{"formula": "cubic perovskite PbVO3", "case": "on the lattice of BaVO3", "xc": "PBEsol+DMFT", "Sommerfeld coefficient [mJ/(mol K²)]": 9.275}
{"formula": "tetragonal Hf4CoPd", "sg": "P4/mmm, No. 123", "xc": "PBEsol+DMFT", "Sommerfeld coefficient [mJ/(mol K²)]": 17.916}
{"formula": "rhombohedral Hf2Mn3Fe", "sg": "R-3m, No. 166", "case": "+0.75% biaxial strain in the (10-10) plane", "xc": "PBEsol+DMFT", "Sommerfeld coefficient [mJ/(mol K²)]": 50.172}
{"formula": "monoclinic CoPtAl2", "sg": "P21, No. 4", "xc": "PBEsol+DMFT", "Sommerfeld coefficient [mJ/(mol K²)]": 12.908}
{"formula": "δ-Ni2Al3", "sg": "P-3m1, No. 164", "xc": "PBEsol+DMFT", "Sommerfeld coefficient [mJ/(mol K²)]": 3.485}
{"formula": "trigonal ZrMoSe3Te", "sg": "P3m1, No. 156", "xc": "PBEsol+DMFT", "Sommerfeld coefficient [mJ/(mol K²)]": 4.914}
{"formula": "trigonal Hf2MoC3", "sg": "P-3m1, No. 164", "xc": "PBEsol+DMFT", "Sommerfeld coefficient [mJ/(mol K²)]": 3.654}
{"formula": "tetragonal ordered Ba0.5Ca0.5NiSi", "sg": "P4mm, No. 99", "xc": "PBEsol+DMFT", "Sommerfeld coefficient [mJ/(mol K²)]": 5.451}
{"formula": "monoclinic RuO2", "sg": "C2/m, No. 12", "experiment": "RuO2 (P42/mnm): Sommerfeld coefficient = 5.13 mJ/(mol K²) (from 1.1 to 10 K, from the heat capacity, on a single crystal)", "xc": "PBEsol+DMFT", "Sommerfeld coefficient [mJ/(mol K²)]": 7.152}
{"formula": "hexagonal CoGeN2", "sg": "P63/mmc, No. 194", "xc": "PBEsol+DMFT", "Sommerfeld coefficient [mJ/(mol K²)]": 5.448}
{"formula": "orthorhombic Co3CuAl4", "sg": "Pmmm, No. 47", "case": "on the lattice of Rh3CuAl4", "xc": "PBEsol+DMFT", "Sommerfeld coefficient [mJ/(mol K²)]": 29.200}
{"formula": "rhombohedral V2AlN", "sg": "R-3m, No. 166", "xc": "PBEsol+DMFT", "Sommerfeld coefficient [mJ/(mol K²)]": 14.872}
{"formula": "tetragonal BaPbTiNbO6", "sg": "I4/mmm, No. 139", "xc": "PBEsol+DMFT", "Sommerfeld coefficient [mJ/(mol K²)]": 8.48}
{"formula": "tetragonal LaNi9In2", "sg": "P4/mbm, No. 127", "case": "(100) slab, 4.1 Å film", "xc": "PBEsol+DMFT", "Sommerfeld coefficient [mJ/(mol K²)]": 121.8}
{"formula": "D022 VPd3", "sg": "I4/mmm, No. 139", "case": "-2% biaxial strain in the (001) plane", "xc": "PBEsol+DMFT", "Sommerfeld coefficient [mJ/(mol K²)]": 15.032}
{"formula": "trigonal Hf3VP4", "sg": "P3m1, No. 156", "xc": "PBEsol+DMFT", "Sommerfeld coefficient [mJ/(mol K²)]": 20.064}
{"formula": "Ta7Co", "sg": "Im-3m", "xc": "PBEsol+DMFT", "Sommerfeld coefficient [mJ/(mol K²)]": 23.200}
{"formula": "NiCu3", "sg": "Pm-3m", "xc": "PBEsol+DMFT", "Sommerfeld coefficient [mJ/(mol K²)]": 5.980}
{"formula": "cubic WMo2Cr", "sg": "F-43m, No. 216", "xc": "PBEsol+DMFT", "Sommerfeld coefficient [mJ/(mol K²)]": 5.820}
{"formula": "tetragonal Zr2PdH2", "sg": "I4/mmm, No. 139", "xc": "PBEsol+DMFT", "Sommerfeld coefficient [mJ/(mol K²)]": 8.290}
{"formula": "bcc Mo", "experiment": "Sommerfeld coefficient = 1.83 mJ/(mol K²)", "xc": "PBEsol+DMFT", "Sommerfeld coefficient [mJ/(mol K²)]": 1.526}
{"formula": "tetragonal Ti2Mn2Ir2AlGe", "sg": "P-4m2, No. 115", "xc": "PBEsol+DMFT", "Sommerfeld coefficient [mJ/(mol K²)]": 24.688}
{"formula": "tetragonal Ba2Cu3BiO6", "sg": "P4/mmm, No. 123", "case": "(101) slab, 3.7 Å film", "xc": "PBEsol+DMFT", "remark": "doubtful: the run may have ended in a false, metastable or unconverged electronic or spin state", "Sommerfeld coefficient [mJ/(mol K²)]": 68.48}
{"formula": "Y2Pt3PdSn2", "sg": "P3m1", "xc": "PBEsol+DMFT", "Sommerfeld coefficient [mJ/(mol K²)]": 8.392}
{"formula": "TiAuAg", "sg": "I4mm", "case": "on the lattice of ScAuAg", "xc": "PBEsol+DMFT", "Sommerfeld coefficient [mJ/(mol K²)]": 10.635}
{"formula": "trigonal W2TiSi2C5", "sg": "P3m1, No. 156", "xc": "PBEsol+DMFT", "Sommerfeld coefficient [mJ/(mol K²)]": 15.07}
{"formula": "orthorhombic HfCrAl4", "sg": "Pmma, No. 51", "xc": "PBEsol+DMFT", "Sommerfeld coefficient [mJ/(mol K²)]": 31.476}
{"formula": "TiAlO3", "sg": "R-3", "xc": "PBEsol+DMFT", "Sommerfeld coefficient [mJ/(mol K²)]": 22.990}
{"formula": "tetragonal CrRu6Sn", "sg": "P4/mmm, No. 123", "xc": "PBEsol+DMFT", "Sommerfeld coefficient [mJ/(mol K²)]": 28.896}
{"formula": "rhombohedral Ti2W3", "sg": "R-3m, No. 166", "xc": "PBEsol+DMFT", "Sommerfeld coefficient [mJ/(mol K²)]": 14.565}
{"formula": "orthorhombic Mn2InP2", "sg": "Cmmm, No. 65", "xc": "PBEsol+DMFT", "remark": "not the ground state", "Sommerfeld coefficient [mJ/(mol K²)]": 46.570}
{"formula": "orthorhombic Cr2FeCo3Ga2C2", "sg": "Fmmm, No. 69", "xc": "PBEsol+DMFT", "Sommerfeld coefficient [mJ/(mol K²)]": 87.35}